DFT results

Task: estimate the PBEsol+SOC result for LiGaMn$_{2}$O$_{6}$ (space group R3) (ferromagnetic).
Answer: total magnetic moment per atom 0.60 Bohr magnetons per atom

Q: What does HSE give for Ni2SiO4 (space group Fd-3m) (remark: in its own antiferromagnetic order)?
A: The total magnetic moment per atom is 0.00 Bohr magnetons per atom.

Task: estimate the r2SCAN+U+rVV10 result for C$_{2}$H$_{6}$MnO$_{6}$S (space group Fddd).
Answer: total magnetic moment per atom 0.00 Bohr magnetons per atom

Task: estimate the r²SCAN result for V$_{6}$CoPt (space group Pm-3).
Answer: total magnetic moment per atom 0.10 Bohr magnetons per atom

Q: What does r²SCAN give for Gd3ONS2 (space group C2/m)?
A: The total magnetic moment per atom is 0.00 Bohr magnetons per atom.

Q: What does rev-vdW-DF2 give for NiGaO$_{3}$ (space group P6$_{3}$/mmc)?
A: The total magnetic moment per atom is 0.20 Bohr magnetons per atom.

Q: What does r²SCAN give for MoSI (space group F-43m)?
A: The total magnetic moment per atom is 0.00 Bohr magnetons per atom.

Q: What does r2SCAN+SOC give for tetragonal SrRuO$_{3}$ (space group I4/mcm) ((110) plane strained biaxially by -1%)?
A: The total magnetic moment per atom is 0.40 Bohr magnetons per atom.
Measurements on unstrained SrRuO3 (orthorhombic perovskite, Pnma) find a saturation moment per atom of 0.32 μB (single crystal, magnetization).

Q: What does r²SCAN give for SrCuO3 (space group Pm-3m) (remark: the magnetic order is undecided)?
A: The total magnetic moment per atom is 0.07 Bohr magnetons per atom.

Q: What does r²SCAN give for Hf$_{3}$TaFe$_{8}$ (space group P3m1)?
A: The total magnetic moment per atom is 1.27 Bohr magnetons per atom.

Q: What does HISS give for NbAg2Cu (space group P4/mmm)?
A: The total magnetic moment per atom is 0.90 Bohr magnetons per atom.

Task: estimate the HSE result for ZrVS$_{2}$Se$_{2}$ (space group P-6m2).
Answer: total magnetic moment per atom 0.18 Bohr magnetons per atom

Q: What does r²SCAN give for VIn4 (space group Im-3m)?
A: The total magnetic moment per atom is 0.20 Bohr magnetons per atom.

Q: What does r²SCAN give for Zr6FeAu2 (space group P-62m)?
A: The total magnetic moment per atom is 0.01 Bohr magnetons per atom.

Task: estimate the N12 result for Mn$_{2}$Fe$_{3}$Co$_{2}$Ni$_{3}$ (space group P4/mmm).
Answer: total magnetic moment per atom 1.01 Bohr magnetons per atom

Q: What does r2SCAN+U+rVV10 give for Na$_{2}$VBr$_{2}$Cl$_{2}$ (space group Cmmm)?
A: The total magnetic moment per atom is 0.00 Bohr magnetons per atom.

Q: What does r2SCAN+rVV10 give for BaGdAgSe2S (space group Cmcm)?
A: The total magnetic moment per atom is 0.00 Bohr magnetons per atom.

Task: estimate the r2SCAN+rVV10 result for MgCd$_{2}$Se$_{2}$S (space group Cmc2$_{1}$).
Answer: total magnetic moment per atom 0.00 Bohr magnetons per atom

Q: What does r²SCAN give for Ca$_{2}$La (space group C2/m)?
A: The total magnetic moment per atom is 0.00 Bohr magnetons per atom.

Q: What does v2-sregTM give for TiCoPdIn (space group P4/nmm)?
A: The total magnetic moment per atom is 0.16 Bohr magnetons per atom.

Task: estimate the r2SCANh result for ZrZnPN (space group P3m1).
Answer: total magnetic moment per atom 0.00 Bohr magnetons per atom

Task: estimate the r²SCAN result for EuIrGe$_{2}$ (space group Cmcm).
Answer: total magnetic moment per atom 0.00 Bohr magnetons per atom

Task: estimate the r²SCAN result for Ag3Al (space group Pmmn).
Answer: total magnetic moment per atom 0.00 Bohr magnetons per atom

Q: What does LDA (VWN) give for VS$_{2}$ (space group P6$_{3}$/mmc) (lattice parameters set to NbS$_{2}$ values)?
A: The total magnetic moment per atom is 0.20 Bohr magnetons per atom.